Computed values

We ran DFT-r2SCAN on Ca6Pd2Ag (space group Immm, no. 71) and found that its formation energy is -0.41 eV per atom.

We ran HSE06+SOC on α-cesium lead trichloride and found that its undoped conductivity over relaxation time (900 K) is 0.00043 ×10¹⁸ per Ω m s.

When Hf2PtCu3 (space group P4mm, no. 99) is calculated with DFT-r2SCAN, the reflectance (450 nm) is 45 %, the reflectance (550 nm) is 46 %, the reflectance (633 nm) is 46 % and the reflectance (650 nm) is 46 %.

When ordered Na1.5Li0.5BeF4 (space group P2_1/c, no. 14) is calculated with r2SCAN+SOC, the valence spin splitting is 0.00 meV, the valence spin splitting coefficient α is 0.00 eV Å, the conduction spin splitting is 0.00 meV and the conduction spin splitting coefficient α is 0.00 eV Å.

We ran DFT-r2SCAN on magnesium orthotitanate (space group P-3m1, no. 164) and found that its lowest optical phonon at the zone centre (negative if imaginary) is 94.55 cm⁻¹.

We ran DFT (LDA) on SrPbSn2O6 (space group R3) and found that its electron effective mass is 0.61 electron masses.

When wurtzite gallium(III) phosphide (space group P6_3mc, no. 186) is calculated with MACE-MPA-0+D3(BJ) (machine-learned potential), the elastic constant C44 is 33.54 GPa, the Poisson's ratio (Hill average) is 0.294, the Vickers hardness (empirical estimate) is 6.129 GPa, the longitudinal speed of sound in a polycrystal is 5.819 km/s, the transverse speed of sound in a polycrystal is 3.143 km/s and the elastic Debye temperature is 382.5 K. Measurements on GaP (F-43m) find a Poisson's ratio of 0.31 (single crystal), a longitudinal speed of sound of 6.33 km/s and a transverse speed of sound of 3.75 km/s. Measurements on GaP (zincblende, F-43m) find a Knoop hardness of 945 kgf/mm² and a Debye temperature of 460 K (0 K).

We ran DFT-r2SCAN on Cr3Ga (space group Pm-3n, no. 223) and found that its vibrational free energy (50 K) is 34 meV/atom, its vibrational free energy (100 K) is 32 meV/atom, its vibrational free energy (200 K) is 16 meV/atom, its vibrational free energy (298 K) is -10 meV/atom, its vibrational free energy (600 K) is -132 meV/atom and its vibrational free energy (1000 K) is -354 meV/atom.

When amorphous Sb25As14Ge12S29.9Te19.1 is calculated with DFT-HSE06 (remark: a learned potential made the glass), the calculated gap without tail states is 1.702 eV.

When C11H11N3O2 (space group Cc, no. 9) is calculated with DFT-HSE06, the calculated band gap is 3.96 eV.

We ran DFT-r2SCAN on NaMnP (space group P4/nmm, no. 129) (temperature: 300 K) and found that its median free path (heat carriers) is 28 nm, its median speed (heat carriers) is 2.9 km/s and its median lifetime (heat carriers) is 9.0 ps.

We ran DFT-r2SCAN on magnesium boron nitride (space group P6_3/mmc, no. 194) and found that its bulk modulus is 106 GPa.

When CuAu-ordered copper indium telluride is calculated with r2SCAN+rVV10, the shear modulus is 21.4 GPa, the Young's modulus is 56.5 GPa, the Poisson ratio is 0.32, the density is 6.03 g/cm³, the hydrostatic bulk modulus is 52.4 GPa and the universal anisotropy index is 0.81. In experiments on CuInTe2 (chalcopyrite, I-42d), the Young's modulus is 64 GPa (ultrasound), the density is 6.1 g/cm³ and the bulk modulus is 45.4 GPa. In experiments on CuInTe2 (I-42d), the Poisson's ratio is 0.313.

We ran PET-OMat (a learned potential that was trained on PBE), at its own relaxed structure and not DFT's on ZrIrSn (space group P-62c, no. 190) and found that its formation energy is -0.75 eV per atom.

When WVGeSi3 (space group Cm, no. 8) is calculated with DFT-r2SCAN, the phonon-limited resistivity at 300 K is 16.6 μΩ cm.

When Nb2Zn (space group P4_2/mnm, no. 136) is calculated with DFT-r2SCAN, the colour CIELAB (L*) is 83, the colour CIELAB (a*) is 1, the colour CIELAB (b*) is 6 and the colour CIELAB (C*) is 6.

We ran GW (G₀W₀@r2SCAN) on magnesium sesquicarbide (space group C2/m, no. 12) and found that its calculated band gap is 2.79 eV.

We ran r2SCAN+rVV10 on RbAg2AsSe4 (space group I222, no. 23) and found that its mean Bader charge (Rb) is 0.80 e, its mean Bader charge (Ag) is 0.32 e, its mean Bader charge (As) is 0.66 e and its mean Bader charge (Se) is -0.52 e.

We ran r2SCAN+U on Rb2MoCl2F4 (space group C2/m) and found that its mean Bader basin volume (Rb) is 26.8 Å³, its mean Bader basin volume (Mo) is 11.1 Å³, its mean Bader basin volume (Cl) is 31.9 Å³ and its mean Bader basin volume (F) is 16.8 Å³.

We ran DFT-HSE06 on Ir2BiO6 (space group P-31m, no. 162) (remark: not the ground state; doubtful: it includes the strain energy of another functional's geometry) and found that its formation energy is -0.74 eV per atom.

When an Ag interstitial (Ag_i) in Ag6Mo10O33 (space group P-1, no. 2) is calculated with r2SCAN with HSE06 band edges (remark: further charges may be stable), the unpaired electrons (charge +1) is 0.00 and the unpaired electrons (charge 0) is 1.

We ran r2SCAN with HSE06 band edges on an As substitutional on P (AsP) in iridium diphosphide (space group P2_1/c, no. 14) (4e site at (0.34, 0.62, 0.13), most favorable growth conditions for the defect) and found that its formation energy with Fermi level in mid gap is 0.14 eV.

We ran DFT-r2SCAN on Y6Al2N (space group Fm-3m, no. 225) and found that its interband ε2 (3 eV) is 6.7 and its interband ε2 (5 eV) is 8.4.

When SrCaThPo4 (space group P2/m, no. 10) is calculated with DFT-r2SCAN, the magnetic moment is 0.00 μB per atom.